Calculations on Ni on In's site in delafossite AgInO2 (space group R-3m) with r2SCAN with HSE06 band edges yield a zero-phonon line for electron capture in charge state +1 of 0.88 eV, a Franck–Condon shift for electron capture at charge +1 of 0.62 eV, an avg. phonon energy (e⁻ capture at q = +1) of 57 meV, a lower-bound Huang-Rhys factor for capture of an electron by the defect with charge +1 of 11.0 and a classical electron capture barrier for charge state +1 of 0.03 eV. Calculations on the (001) surface of Ba3Al2Si2 (space group Immm) (ending in Ba over Si) with r²SCAN yield a Δz of surface Ba (positive away from the slab center) of 0.02 angstrom. Calculations on cubic NaCl(100)/cubic BaO(100) with r2SCAN+rVV10 yield a separation work of 0.564 J m-2, a shortest nearest-neighbour distance across the interface of 2.79 angstrom and an interface dipole of 1.41 eV. Calculations on Ba2Ge3(010) (space group #63) with r²SCAN yield a surface energy per unit area of 0.29 J m-2. With AM05, we obtain for NbN (space group #221) a D(E) averaged from about 0.4 eV below to about 0.4 eV above EF of 0.708 states/eV per atom. With r²SCAN, we obtain for BaPt5 (space group #191) an electrical resistivity along the a axis at 300 K of 23 micro-ohm cm and an electrical resistivity along the c axis at 300 K of 17 micro-ohm cm. Calculations on a neutral Zn vacancy (VZn) in CdSb-type ZnAs (Zn-rich conditions) with r²SCAN yield an unrelaxed defect formation energy of 1.45 eV and a net moment change of 0.0 Bohr magnetons. With r²SCAN, we obtain for Ho6Co2Ga (space group #71) an average QTAIM atomic volume of Ho of 21.8 Å3, an average QTAIM atomic volume of Co of 23.3 Å3 and an average QTAIM atomic volume of Ga of 35.4 Å3. With r2SCAN+U, we obtain for BaFeF4 (space group #36) a Néel transition temperature of 29 K, a mean-field transition temperature TMF of 72 K, a paramagnetic Curie–Weiss temperature of -73 K, a bandwidth of spin-wave excitations of 9.3 meV and a fastest spin-wave speed of 4.8 km/s. Measurements on it find a Néel temperature of 54.2 K (single crystal). With HISS, we obtain for HfTi2Rh4In (space group #12) a D(E) averaged from about 0.4 eV below to about 0.4 eV above EF of 0.439 states/eV per atom. With r2SCAN+rVV10, we obtain for Sr6AsP2N (space group #14) a mean atomic volume of 29.5 Å³ per atom. Calculations on AgRhCo4Al6 (space group #139) with AM05 (remark: doubtful: it includes the strain energy of another functional's geometry) yield a formation energy of -0.55 eV per atom. Calculations on La3BeAlS7 (space group #173) with r²SCAN yield a root-mean-square displacement of La along one axis at 298 K of 0.096 angstrom, a root-mean-square displacement of Be along one axis at 298 K of 0.102 angstrom, a root-mean-square displacement of Al along one axis at 298 K of 0.089 angstrom and a root-mean-square displacement of S along one axis at 298 K of 0.094 angstrom. Calculations on MgCd4Te5 (space group #160) with r2SCAN+SOC yield a thermopower S (undoped, T = 600 K) of -722 μV/K and a thermopower S (undoped, T = 900 K) of -492 μV/K. Calculations on FeCo2Ge2 (space group #51) with r²SCAN yield a computed Eg of 0.00 eV. Calculations on U2SbAsSe2 (space group P21/m) with DFT-LDA yield a D(E) averaged from about 0.4 eV below to about 0.4 eV above EF of 1.956 states/eV per atom, a spin polarization around the Fermi energy of 78.86 % and a largest atomic spin magnetic moment of 2.070 Bohr magnetons. Calculations on VPd6Zn5 (space group #65) with r²SCAN yield a worst-axis ρ0λ of 32.4 ×10⁻¹⁶ Ω m². With r2SCAN+rVV10, we obtain for Im-3m W(110) on Pbcn Mo2C(111) a separation work of 4.98 J m-2, a shortest nearest-neighbour distance across the interface of 2.18 angstrom and a ΔΦ (W relative to Mo2C) of 0.811 eV. Calculations on γ-AgI(110) with a cubic AlP(110) overlayer with r2SCAN+rVV10 with HSE06 band edges yield a ΔEv (AlP relative to AgI) of 0.152 eV and a ΔEc (AlP relative to AgI) of 0.141 eV. Calculations on RbTlIn2I3Cl (space group #6) with mBEEF (remark: doubtful) yield a hole eff. mass (directional harmonic avg.) of 0.569 mₑ. With r2SCAN+U, we obtain for Ba2YFeO5 (space group P21/c) (at 300 K) a cubic-to-harmonic force ratio in percent at classical thermal displacements of 18, a percent 4-phonon contribution to τ⁻¹ of heat-carrying phonons of 12 and a coherence contribution to lattice thermal conductivity in percent of 23. With PET-OMat-S (machine-learned potential), we obtain for spinel MgV2O4 (space group #227) (remark: not the ground state) a mean atomic volume of 11.3 Å³ per atom. Experiment gives it a volume of 10.66 Å³/atom (diffraction). Calculations on Ta4AlC3 MAX phase with r2SCAN, Reuss's bound at 300 K yield a B0 of 240 GPa. Measurements on it find a bulk modulus of 261 GPa (powder, anvil cell compression). With r²SCAN, we obtain for the (10-11) surface of Rh3Sn4 (space group R-3m) (7.0 Å film) an E_vac − EF of 4.43 eV.